Compound & Symmetry & Case & Theory & Remark & Result & experiment \\
\hline
amorphous Sb6Se94 & - & - & r2SCAN with HSE06's shift & a learned potential made the glass; this method failed a lab check: Tauc gap, between like materials & calculated optical band gap (Tauc) 1.352 eV & - \\
MgHgO2 & R-3m & - & r2SCAN+rVV10 & - & K0 112 GPa & - \\
BiCd2O2(AsO4) & Cmc21 & - & r2SCAN & signs depend on the cell's orientation & piezoelectric coefficient d15 -0.1 pC/N; piezoelectric coefficient d24 14.1 pC/N; piezoelectric coefficient d31 -1.7 pC/N; piezoelectric coefficient d32 -14.0 pC/N; piezoelectric coefficient d33 4.7 pC/N & - \\
Ru2Si3 & Pbcn & - & r2SCAN+rVV10 & - & K0 221 GPa & - \\
RaCuAmS3 & Cmcm & - & r2SCAN & - & S 3p-band center vs. EF (occupied states) -3.08 eV & - \\
PtSnS4 & C2/m & - & r2SCAN + SOC & - & undoped thermopower S at 900 K with relaxation time inversely proportional to the DOS 340 uV/K & - \\
monoclinic ZrO2 & - & Ca_{Zr}–Ca_{Zr} center & r2SCAN & the host may rearrange around Ca_Zr–Ca_Zr(-2); the host may rearrange around Ca_Zr(0) & binding energy Eb (Ca_{Zr}⁻² + Ca_{Zr}⁰ ⇌ (Ca_{Zr}–Ca_{Zr})⁻², positive means attraction) 0.80 eV & - \\
kröhnkite-type Na2Cd(SO4)2·2H2O & - & - & r2SCAN & - & volume per atom 11 Å^3/atom & volume = 10.84 Å³/atom (diffraction) \\
CuMg2GeSe4 & I-42m & - & r2SCAN+rVV10 & - & absorption cross section per unit volume of a small sphere in water from 400 to 700 nm 7.6 μm²/μm³; absorption cross section per unit volume of a small sphere in water from 700 to 1350 nm 5.9 μm²/μm³ & - \\
TaO(PO4) & P4/n & - & an optimally tuned hybrid (PBE-based, with a spin-orbit correction) & - & calculated band gap indirectness (E_dir − Eg) from the optimally tuned hybrid 0.50 eV & - \\
LaGeN2F & Cmcm & -0.8% uniaxial strain along [100] & PET-OMat-S (machine-learned potential) & - & strain energy 0.380 meV atom⁻¹; uniaxial stress σ (positive in tension) -0.943 GPa & - \\
Li2B3O4F3 & P2_12_12_1 & - & r2SCAN & - & hole effective mass along the b axis 20 m₀; hole eff. mass (a direction) 23 m₀ & - \\
Rb2NpRu3O12 & P2 & - & HSE06 & - & calculated min. direct gap 1.45 eV & - \\
CoF2 & Pbcn & - & r2SCAN+U & - & rate of change of the band gap with pressure -16.5 meV/GPa; calculated band-gap deformation potential dE_g/d ln V 1.72 eV; calculated derivative of the smallest direct gap with respect to ln V 1.38 eV; logarithmic derivative of the magnetic moment with respect to volume 0.04; bulk modulus B 104 GPa & CoF2 (P42/mnm): bulk modulus = 102 GPa \\
(001)-oriented RhGa4 surface & P-42_1c & 6.5 Å film & HSE06 & - & D(E) averaged from about 0.2 eV below to about 0.2 eV above EF 0.419 states/eV per atom & - \\
AuCuIn2O4 & P-6m2 & - & PBEsol & - & lowest optical phonon frequency at Γ (imaginary shown as negative) 35.49 cm⁻¹ & - \\